DFT results

| crystal | space group | system | functional | remark | result | expt. |
|---|---|---|---|---|---|---|
| Zr13Ru2 | P-1 | - | r2SCAN meta-GGA | - | occupation n_4d per Zr atom 3.1; normalized first moment of the occupied Zr 4d projected density of states about E_F -1.52 eV; occupation n_4d per Ru atom 7.4; normalized first moment of the occupied Ru 4d projected density of states about E_F -2.69 eV | - |
| Y₆In₂O | Fm3̄m | - | BEEF-vdW | - | average DOS within approximately ±0.4 eV of the Fermi level 0.912 states/eV per atom | - |
| NbV₅Rh₂ | P4̄m2 | - | r2SCAN meta-GGA | - | ρλ along the worst axis 14.2 ×10⁻¹⁶ Ω m² | - |
| BaLaAsO | Pmc2₁ | - | r²SCAN+rVV10 | - | average volume per atom 30 A^3/atom | - |
| Ba3(CO3)Cl4 | Pnma | (001) surface, ending in Cl over Ba, from the bulk band edges | r2SCAN meta-GGA | - | valence band maximum below the vacuum level 5.9 eV | - |
| BaCuCo₂F₈ | P1̄ | - | r²SCAN+U | - | largest sphere-integrated spin magnetisation 2.57 Bohr magnetons | - |
| RbTlFe₂I₈ | C2/m | - | r²SCAN+U+rVV10 | - | hole effective mass along [010] 2.1 mₑ; hole mass 9° off the bc-plane normal 2.7 mₑ; hole effective mass at 9° from the c axis 7.0 mₑ | - |
| C₁₀H₁₂Br₂CuN₄O₂ | P1̄ | - | r²SCAN+rVV10 | - | hole eff. mass (9° from a) 1.9 mₑ; effective mass of holes at 9° to the ac-plane normal 4.0 mₑ | - |
| PbSnS3 | Pnma | electrons | HSE06 + SOC | - | Seebeck coefficient at 600 K and a carrier concentration of 1e+18 cm⁻³ -654 uV/K; Seebeck coefficient at 600 K and a carrier concentration of 1e+19 cm⁻³ -457 uV/K; Seebeck coefficient at 600 K and a carrier concentration of 1e+20 cm⁻³ -264 uV/K; Seebeck coefficient at 600 K and a carrier concentration of 1e+21 cm⁻³ -93 uV/K | - |
| Sr₂ZnAl | R3m | - | r²SCAN+rVV10 | - | spectral extent of optical hyperbolicity 0.00 eV; average imaginary part of the interband relative permittivity (800–2500 nm) 27 | - |
| FrCoVF6 | C2/m | - | r²SCAN+U | - | formation energy per atom -2.9 eV per atom | - |
| AgF(101̄0) slab | P6₃/mmc | top layer half a layer of F, then Ag, from the bulk band edges | r2SCAN meta-GGA | - | valence band maximum below the vacuum level 6.3 eV | - |
| CsBaPS₄ | Pnma | conduction-band electrons | HSE06 + SOC | - | Seebeck coefficient at 600 K and a carrier concentration of 1e+18 cm⁻³ -531 uV/K; Seebeck coefficient at 600 K and a carrier concentration of 1e+19 cm⁻³ -335 uV/K; Seebeck coefficient at 600 K and a carrier concentration of 1e+20 cm⁻³ -154 uV/K; Seebeck coefficient at 600 K and a carrier concentration of 1e+21 cm⁻³ -47 uV/K | - |
| SrCuZn₁₁ | C2/m | - | r2SCAN meta-GGA | - | ε″ (interband, 3 eV) 11; ε″ (interband, 5 eV) 3.7 | - |
| LaRuRhSi₂ | I4̄m2 | - | r2SCAN meta-GGA | metallic, and in good metals electrons carry most of the heat | bulk/shear modulus ratio 1.49; longitudinal speed of sound 5.77 km/s; transverse speed of sound 3.44 km/s; average speed of sound 3.80 km/s; Debye characteristic temperature 434 K; minimum lattice thermal conductivity 1.0 W/m·K | - |
| Cd₂Zn₄S₂TeSe₃ | Cm | - | HSE06 hybrid DFT | - | unit-cell edge length a 21.42 Å; cell parameter along the b axis 4.129 Å; cell parameter along the c axis 7.146 Å; ρ 5.099 g/cm3; average nearest-neighbor distance ⟨d_NN⟩ 2.448 Å; β (conventional cell) 109.5 ° | - |
| rosiaite-type MnSb₂O₆ | - | - | r²SCAN+U | - | calculated direct band gap 2.06 eV | MnSb2O6 (P321): band gap = 1.78 eV (nanostructure, photoacoustic spectroscopy) |
| CrPd₈Au₂ | C2/m | - | r²SCAN + SOC | - | magnetization due to electron spin 0.18 T | - |
| CaRh₄Ge₂ | P4₂/mnm | - | r2SCAN meta-GGA | - | bulk modulus K 166 GPa | - |
| FeN₄ | P1̄ | under biaxial strain of -2% in the (001) plane | DFT-LDA | - | total magnetic moment per atom 0.0 Bohr magnetons per atom | - |
| R-3m BaGeF6(01-12) on P3121 GaAsO4(01-12) | - | - | r²SCAN+rVV10 | - | W_sep 0.681 J/m²; shortest interatomic distance across the interface 1.87 Å; interface dipole potential -1.44 eV | - |
| In₃GaBi₂ | Pmc2₁ | - | r²SCAN+rVV10 | - | unscreened Drude plasma frequency ħω_p 5.29 eV; lowest principal unscreened plasma frequency 4.74 eV; lowest bulk plasmon energy 11.85 eV; localised surface plasmon Q factor (−ε_1/ε_2) for 633 nm light 0.81; solar absorptance of an opaque sample 23 %; daylight transmission at 10 nm thickness 13 % | - |
| KCu2VTe4 | Ama2 | - | HSE06 hybrid DFT | - | calculated direct band gap 1.11 eV | - |
| Hf₂Si | I4/mcm | uniaxial strain ∥ [110]: +1% | r2SCAN meta-GGA | - | average lateral strain -0.218 % | - |